DFT-PBEsol predicts that InN$_2$Zr (P4/mmm) has an isotropically averaged linear thermal expansion coefficient (TEC) at 300 K of 9.614 10⁻⁶/K, a Grüneisen constant γ at 300 K of 2.021, a constant-pressure heat capacity at 300 K of 86.64 J/(mol K) and a standard entropy at 298.15 K of 94.16 J/(mol K).
PBEsol+DMFT at 600 K with a fixed double counting gives CGa$_2$Ni$_6$ (Fm$\bar{3}$m) (double counting: fixed, kelvin: 600) a percentage of magnetic-ion-derived states at the poorer edge of the DMFT gap E$_g$, reported as 0 if E$_g$ is zero or set by a wide band of 0.0 % and an electronic heat capacity coefficient by DMFT of 19.8 mJ/(mol K²).
DFT-PBEsol predicts that rock-salt barium monoselenide (BaSe) has an isotropically averaged linear thermal expansion coefficient (TEC) at 300 K of 13.89 10⁻⁶/K, a Grüneisen constant γ at 300 K of 1.463, a constant-pressure heat capacity at 300 K of 49.82 J/(mol K) and a standard entropy at 298.15 K of 91.10 J/(mol K). When it is measured, the standard entropy is 90.8 J/(mol K) (B1, 298.15 K).
r2SCAN, harmonic, at constant volume predicts that LaSe$_2$Tl (R$\bar{3}$m) (element: Tl) has a harmonic heat capacity C$_V$ at 298 K (r2SCAN) of 97.6 J/(mol K).
PET-OMAD, quasi-harmonic to first order, at constant pressure (on a structure that the potential relaxed and DFT didn't) predicts that Sc$_{2}$OsAl (#225) has a heat capacity at constant pressure at 300 K by a learned potential of 92.4 J/(mol K).
PBEsol+DMFT at 600 K predicts that Li$_4$MgNi$_3$O$_8$ (R$\bar{3}$m) (double counting: following, kelvin: 600) has a percentage of magnetic-ion-derived states at the poorer edge of the DMFT gap E$_g$, reported as 0 if E$_g$ is zero or set by a wide band of 0.0 % and an electronic heat capacity coefficient by DMFT of 51 mJ/(mol K²).
a learned potential, harmonic, at constant volume, on a structure that the potential relaxed and DFT didn't predicts that BaGaH$_5$ (F$\bar{4}$3m) has a lattice specific heat C$_v$ at 298 K (harmonic phonons, ML potential) of 90.3 J/(mol K).
DFT-PBEsol gives hexagonal hafnium diboride (HfB2) (under 2.5 GPa) a lowest optical phonon frequency at Γ (imaginary shown as negative) of 456.1 cm-1, an isotropically averaged linear thermal expansion coefficient (TEC) at 300 K of 4.506 10⁻⁶/K, an in-plane (⊥ c) coefficient of linear thermal expansion at 300 K of 3.757 10⁻⁶/K, a linear thermal expansion coefficient parallel to the c axis at 300 K of 6.004 10⁻⁶/K, a Grüneisen constant γ at 300 K of 1.353 and a constant-pressure heat capacity at 300 K of 47.97 J/(mol K). Measurements on HfB2 (P6/mmm) at ambient pressure find a linear thermal expansion coefficient of 6.39 10⁻⁶/K (polycrystal, in the basal plane, 298 to 1023 K, high-temperature X-ray diffraction), a linear thermal expansion coefficient of 6 10⁻⁶/K (along c, 300 K, high-temperature X-ray powder diffraction) and a heat capacity of 11.89 cal/(mol K) (293 K). Measurements on HfB2 (hexagonal, P6/mmm) at ambient pressure find a linear thermal expansion coefficient of 6.3 10⁻⁶/K.
a learned potential, quasi-harmonic to first order, at constant pressure, on a structure that the potential relaxed and DFT didn't gives B$_4$Ir$_4$Lu (P4$_2$/n) a heat capacity at constant pressure at 300 K by a learned potential of 190.8 J/(mol K).
PBEsol, quasi-harmonic to first order, at constant pressure predicts that NaZnBi (P4/nmm) has a heat capacity at constant pressure at 300 K by PBEsol of 76.5 J/(mol K).
PET-OMAD-S (machine-learned potential) predicts that GaF3 (R-3c) has an isotropically averaged linear thermal expansion coefficient (TEC) at 300 K of 22.53 10⁻⁶/K, an in-plane (⊥ c) coefficient of linear thermal expansion at 300 K of 34.59 10⁻⁶/K, a linear thermal expansion coefficient parallel to the c axis at 300 K of -1.591 10⁻⁶/K, a Grüneisen constant γ at 300 K of 0.734, a constant-pressure heat capacity at 300 K of 83.60 J/(mol K) and a standard entropy at 298.15 K of 88.08 J/(mol K). As measured, it has a heat capacity of 88.8 J/(mol K) and a standard entropy of 96 J/(mol K) (298 K).
PET-OMAD-S (machine-learned potential) predicts that Heusler AlNbRu$_2$ (under 3 GPa) has a lowest optical phonon frequency at Γ (imaginary shown as negative) of 211.1 cm-1, an isotropically averaged linear thermal expansion coefficient (TEC) at 300 K of 6.143 10⁻⁶/K, a Grüneisen constant γ at 300 K of 1.701, a constant-pressure heat capacity at 300 K of 90.64 J/(mol K) and a standard entropy at 298.15 K of 100.28 J/(mol K).